{"compound": "GdNi2Hg", "space_group": "Pmma, orthorhombic", "method": "r2SCAN", "net spin moment [μB per atom]": 0.00}
{"compound": "Fe5ZnB2", "space_group": "I4/mcm, tetragonal", "system": "elements: metals", "method": "r2SCAN", "lowest formation energy of an A_B + B_A antisite defect pair [eV]": 1.07}
{"compound": "CsTlRuO4", "space_group": "I-4", "method": "r2SCAN+rVV10", "Ru-site V_zz [×10²¹ V/m²]": 2.93, "quadrupole asymmetry parameter for ruthenium": 0.00, "Ru NQCC (absolute value) [MHz]": 32.6, "Ru NQR frequency ν_NQR (highest line) [MHz]": 9.78, "O-site V_zz [×10²¹ V/m²]": 9.08, "quadrupole asymmetry parameter for oxygen": 0.03}
{"compound": "cubic ZrO2(110)/MgSe(100) interface", "method": "r2SCAN+rVV10", "W_sep [J m-2]": 0.746, "shortest film–substrate distance [Å]": 2.00, "interface dipole (ID) [eV]": -1.04}
{"compound": "MgV2O6", "space_group": "C2/m, monoclinic", "method": "WC", "remark": "doubtful: it includes the strain energy of another functional's geometry", "enthalpy of formation [eV atom⁻¹]": -2.45, "lab value": "formation enthalpy = -2208.3 kJ/mol (298 K)"}
{"compound": "MgBeSn2As4", "space_group": "I-4, tetragonal", "system": "Mg_{Be}, optimal growth conditions for forming the defect", "method": "r2SCAN+rVV10 with HSE06 band edges", "ΔH_f (E_F = E_VBM + E_g/2) [eV]": 0.08}
{"compound": "Sc2Zr2Cu", "space_group": "I4/mmm, tetragonal", "method": "MACE-MPA-0 (machine-learned potential)", "elastic stiffness c44 [GPa]": 47.64, "ν_H": 0.277, "polycrystalline longitudinal elastic wave velocity v_l [km s⁻¹]": 4.633, "transverse sound velocity v_t of the polycrystalline aggregate [km s⁻¹]": 2.574, "Debye temperature Θ_D from the average sound velocity [K]": 309.5}
{"compound": "Ti2V2C3", "space_group": "C2/m", "method": "r2SCAN", "optical dielectric constant (real part, 633 nm)": 2.3, "imaginary part of the dielectric constant at a wavelength of 633 nm": 19}
{"compound": "Rb(NH3)2F", "space_group": "C2/c, monoclinic", "method": "r2SCAN", "effective electron mass m*_e (∥ [101]) [m_e]": 0.48, "electron effective mass along the b axis [m_e]": 0.50, "m_e* (8° from [10−1]) [m_e]": 0.52}
{"compound": "Sn4Sb2AsSe", "space_group": "Fmm2, orthorhombic", "method": "r2SCAN+rVV10", "occupied Se 4p band center relative to the Fermi level [eV]": -3.21}
{"compound": "HgBeSe2", "space_group": "I-42d", "system": "Be vacancy", "method": "r2SCAN with HSE06 band edges", "ZPL energy for electron capture by the 0 charge state [eV]": 1.03, "reorganisation energy λ for electron capture by a centre of charge 0 [eV]": 1.44, "mean phonon energy E_ph for capture of an electron by the 0 charge state [meV]": 15, "Huang–Rhys factor (lower bound) for electron capture in the 0 charge state": 93.7, "classical energy barrier to non-radiative electron capture by the defect in charge state 0 [eV]": 0.03}
{"compound": "Li2SrSnS4", "space_group": "I-42m, tetragonal", "method": "HSE06", "calculated E_gap [eV]": 3.64, "lab value": "band gap = 3.1 eV (powder, optical absorption edge)"}
{"compound": "La2SiO5", "space_group": "P2_1/c, monoclinic", "method": "r2SCAN", "low-frequency dielectric constant": 14.6}
{"compound": "CdNiC2O6", "space_group": "R-3, rhombohedral", "system": "Pt_{Ni}, site fraction 1/7", "method": "r2SCAN", "cell parameter a [Å]": 4.754, "lattice constant c [Å]": 15.72, "⟨d⟩ from the doped site to its 6 NNs [Å]": 2.247, "relative change in mean atomic volume [%]": 1.660}
{"compound": "PbSiOSe2", "space_group": "P2_12_12_1, orthorhombic", "method": "r2SCAN+rVV10", "enthalpy of formation [eV atom⁻¹]": -1.28}
{"compound": "BaMgPd2Cd2", "space_group": "P-3m1", "method": "r2SCAN", "electronic DOS in a window of about ±0.2 eV centered on the Fermi energy [states/eV per atom]": 0.424}
{"compound": "Na4MgWO6", "space_group": "P-1", "system": "(10-1) surface", "method": "r2SCAN+rVV10", "γ_surf [J m-2]": 1.02}
{"compound": "YNiSn2", "space_group": "Immm, orthorhombic", "method": "r2SCAN", "interband contribution to ε_2 at 3 eV": 15, "interband contribution to ε_2 at 5 eV": 10}
{"compound": "Sc4SnN3", "space_group": "P6_3/mmc, hexagonal", "system": "(10-10) slab", "method": "r2SCAN", "workfunction [eV]": 2.95}
{"compound": "C54 TiSi2", "space_group": "Fddd, orthorhombic", "system": "+1.2% axial strain in the [100] direction", "method": "PBEsol", "atomic volume [A^3/atom]": 13.9, "lab value": "unstrained TiSi2 (Fddd): volume = 14.14 Å³/atom (diffraction)"}
{"compound": "CsHg2Br5", "space_group": "P2_1/m, monoclinic", "method": "HSE06", "optical dielectric constant": 3.76, "index of refraction": 1.94, "refractive index anisotropy (Δn)": 0.206, "sub-bandgap reflectance": 0.102, "electronic contribution to the polarizability [Å³ per formula unit]": 30.8}
{"compound": "AuBr(001)/BaSnO3(100) interface, fit 2", "method": "r2SCAN+rVV10", "W_sep [J m-2]": 0.316, "shortest film–substrate distance [Å]": 3.09, "interface dipole (ID) [eV]": -0.257}
{"compound": "4H-SiC", "system": "O_{C}, Wyck. 2b, frac. coords. 1/3 2/3 0.44", "method": "r2SCAN with HSE06 band edges", "remark": "further charges may be stable", "E_ZPL (hole capture, initial charge +1) [eV]": 2.17, "d_FC (hole capture, initial charge state +1) [eV]": 0.52, "average vibrational quantum for hole capture by a center of charge +1 [meV]": 67, "lower bound on the Huang–Rhys factor S for hole capture in charge state +1": 7.7, "classical hole capture barrier (q = +1) [eV]": 1.32, "PL band maximum ħω_max for radiative capture of a VBM hole in charge state +1 [eV]": 1.65}
{"compound": "Li2CeP2", "space_group": "P-3m1, trigonal", "method": "r2SCAN", "low-frequency dielectric constant": 22.3}
{"compound": "MgMoTeO6 bilayer", "method": "r2SCAN+rVV10", "work of separation W_sep [J m-2]": 0.514, "k_s [GPa/nm]": 47.9, "spacing between the closest atomic planes of the two layers [Å]": 1.274}
{"compound": "BaLaFeO4", "space_group": "Pnma, orthorhombic", "method": "r2SCAN+U", "hole effective mass along the b axis [m_e]": 2.1, "a-axis hole mass m_h,a [m_e]": 2.7, "hole effective mass along c [m_e]": 39}
{"compound": "YAu", "space_group": "Cmcm, orthorhombic", "system": "(0 0 1) slab, YAu termination above YAu", "method": "r2SCAN", "average surface stress (f_xx + f_yy)/2 (positive in tension) [N/m]": 0.9}
{"compound": "YZn2Ge", "space_group": "P4/mmm, tetragonal", "system": "biaxial ε_∥ = +1.6%, (001) plane", "method": "r2SCAN", "calculated E_gap [eV]": 0.00}
{"compound": "Be2SiON2", "space_group": "P6_3mc, hexagonal", "method": "r2SCAN", "density [g/cc]": 3.15, "decomposition energy (negative if stable) [meV per atom]": 27, "atomisation energy per atom [eV atom⁻¹]": 6.01}
{"compound": "Ta3Ir4Cu", "space_group": "Pmmm", "method": "PBEsol", "atomic volume [A^3/atom]": 15.0}
{"compound": "RbPdHBr6", "space_group": "P-1, triclinic", "method": "r2SCAN+rVV10", "enthalpy of formation [eV atom⁻¹]": -0.66}
{"compound": "KW2O2Br6", "space_group": "Immm, orthorhombic", "method": "r2SCAN+U+rVV10", "net spin moment [μB per atom]": 0.00}